DFT results

Q: What does DFT-r2SCAN give for the (100) cubic ruthenium diselenide surface (Se termination above Ru)?
A: The E_SS − E_V (filled surface states) is 0.20 eV and the isotropic surface stress f (tensile positive) is 0.1 N/m.

Task: estimate the DFT-r2SCAN result for MnTa2Se4 (C2/m).
Answer: average on-site IFC (Mn) 58 N/m, average on-site IFC (Ta) 231 N/m and average on-site IFC (Se) 148 N/m

Q: What does r²SCAN+rVV10 give for Sr5Sb2OS (P4/mmm)?
A: The electron effective mass in the ab plane is 0.21 m₀ and the effective electron mass in the c direction is 0.98 m₀.

Task: estimate the DFT-r2SCAN result for gadolinium pyrosilicate (Gd2Si2O7) (P21/c).
Answer: effective density of states in the valence band at 300 K 2.1e+20 cm⁻³, energy offset ΔE to the next same-spin valence band 0.00 eV and depth of the opposite-spin valence-band top below the VBM 0.02 eV

Task: estimate the DFT-PBEsol result for NbVC (P4/nmm).
Answer: min. optical phonon freq. at Γ (imag. as negative) 171.2 1/cm, basal-plane resistivity due to electron-phonon scattering at 300 K 11.81 μΩ·cm, electron-phonon coupling constant λ 0.305 and electronic mean free path at T = 300 K 9.604 nm

Task: estimate the DFT-PBEsol result for Ga2S2Se (Cc) (-1% biaxial strain in the (001) plane).
Answer: theoretical E_gap 1.63 eV

Task: estimate the DFT-r2SCAN result for Lu5Tl3 (P63/mcm).
Answer: maximum ρλ over the transport axes 30.3 ×10⁻¹⁶ Ω m²

Q: What does vdW-DF3-opt1 give for GaAl2PAs2 (I-4m2) (-1% uniaxial strain along [001])?
A: The strain-induced change in total energy is 0.526 meV atom⁻¹ and the uniaxial stress σ (positive in tension) is -0.754 GPa.

Q: What does r²SCAN+rVV10 give for a-C:H (57 at.% C and 43 at.% H, 1.752 g/cc) (remark: a learned potential made the glass)?
A: The Young's modulus (Y) is 105.749 GPa, the average coordination number is 3.351, the average distance between bonded atoms is 1.450 Å, the energy of formation is 0.111 eV atom⁻¹ and the pressure (p) is 5.749 GPa.

Task: estimate the r²SCAN + spin-orbit coupling result for strontium perrhenate (SrRe2O8) (P-3m1).
Answer: SOC-induced valence-band spin splitting 0.00 meV, valence-band spin-splitting strength α_v 0.00 eV Å, CB spin splitting 0.00 meV and spin-splitting coefficient α for conduction electrons 0.00 eV Å

Task: estimate the r²SCAN + spin-orbit coupling result for C10H8BrN (P21/c).
Answer: r2SCAN gap with SOC 2.40 eV

Task: estimate the DFT-r2SCAN result for LiYGa4 (P-6m2).
Answer: elastic constant C11 156 GPa, elastic constant C12 38.0 GPa, elastic constant C13 28.9 GPa, elastic constant C33 118 GPa and elastic constant C44 53.3 GPa

Q: What does r²SCAN+rVV10 give for Nd5CuBi3 (P63/mcm)?
A: The DOS at the Fermi level is 0.85 per eV per atom.

Q: What does DFT-r2SCAN give for Ti8Ni3Ag (P4/mmm)?
A: The average Bader charge of Ti is 0.71 e, the average Bader charge of Ni is -1.42 e and the average Bader charge of Ag is -1.01 e.

Task: estimate the DFT-HSE06 result for Vac(O)[0] in Ba2SrTeO6 (R-3) (oxygen chemical potential at its upper limit).
Answer: formation energy E_f 3.78 eV

Q: What does DFT-r2SCAN give for Mn5Ga2Al (I4/mmm)?
A: The shear modulus is 62 GPa.

Q: What does r²SCAN+rVV10 give for a-Na–O–Si (16.7 at.% Na, 58.3 at.% O and 25 at.% Si) (remark: a learned potential made the glass)?
A: The mass density is 2.38 g/cc.

Task: estimate the r²SCAN+rVV10 result for NaCeSeS (R3m).
Answer: normalized first moment of the occupied S 3p projected density of states about the VBM -3.20 eV

Task: estimate the DFT-r2SCAN result for Ba6ZnRu2O12 (C2/m) (for T = 600 K).
Answer: median mean free path of heat-carrying phonons 20 nm, median v_g (heat carriers) 2.5 km s⁻¹ and median lifetime of heat-carrying phonons 6.0 ps

Task: estimate the r²SCAN+U result for K6NpO6 (R-3).
Answer: saturation magnetization 0.048 T

Task: estimate the r²SCAN+U result for YCu2F6 (C2/m).
Answer: μ_Cu 0.42 μ_B

Q: What does optB86b-vdW give for Sc2InYN4 (R-3m)?
A: The average volume per atom is 12.5 A^3/atom.

Task: estimate the DFT-r2SCAN result for Ca2YAuO6 (Fm-3m).
Answer: min. optical phonon freq. at Γ (imag. as negative) -227.6 1/cm, mean high-frequency relative permittivity 4.875, long-wavelength refractive index n_∞ averaged over polarisation directions 2.208 and refractive index difference n_e − n_o 0.000

Q: What does DFT-r2SCAN give for YRhAuCu (Pmmm) (on the lattice of YRhAuAg)?
A: The electron-phonon coupling constant λ is 0.119 and the electronic mean free path at T = 300 K is 33.95 nm.

Task: estimate the DFT-r2SCAN result for LiNb3Cl8 (Cmce).
Answer: average Bader charge of Li 0.91 e, average Bader charge of Nb 1.39 e and average Bader charge of Cl -0.64 e

Q: What does DFT-r2SCAN give for Sc2PtZn3 (Fmmm)?
A: The spectral width of the indefinite-permittivity range is 0.00 eV and the mean imaginary dielectric constant ε₂ due to interband transitions at wavelengths of 800 to 2500 nm is 39.

Q: What does PET-OMat-S (machine-learned potential) give for TiAg (Fd-3m)?
A: The E_f is 0.24 eV atom⁻¹.
Measurements on TiAg (P4/nmm) find a formation enthalpy of -3.199 kJ/mol (powder, direct synthesis calorimetry).

Q: What does EV93 give for RbSr2O6At (R-3)?
A: The electron band mass is 0.86 m₀.

Task: estimate the r²SCAN+rVV10 result for LiPuCl6 (P-31m).
Answer: average volume per atom 26.8 A^3/atom

Q: What does r²SCAN shifted to the HSE06 gap give for RbH2AsO4 (Fdd2)?
A: The index of refraction along a at a wavelength of 589 nm is 1.57, the refractive index at 589 nm for light polarized along b is 1.60 and the refractive index n_c at 589 nm is 1.55.
In the lab, RbH2AsO4 (I-42d) shows a refractive index of 1.6183 (at 300 nm, in the basal plane) and a refractive index of 1.5232 (at 589 nm, along c).

Q: What does DFT-PBEsol give for BeRuSi (I4mm)?
A: The second-order elastic constant C44 is 198.4 GPa, the isotropic Poisson ratio (VRH) is 0.195, the longitudinal wave velocity of the polycrystalline aggregate is 8.175 km s⁻¹, the polycrystalline transverse sound velocity is 5.034 km s⁻¹ and the elastic Debye temperature θ_D is 742.4 K.

Q: What does r²SCAN+D3 give for rhombohedral indium monoselenide?
A: The lattice parameter a is 4.022 Å and the c-axis length is 25.306 Å.
In experiments on InSe (R3m), a = 4 Å (rhombohedral, X-ray diffraction).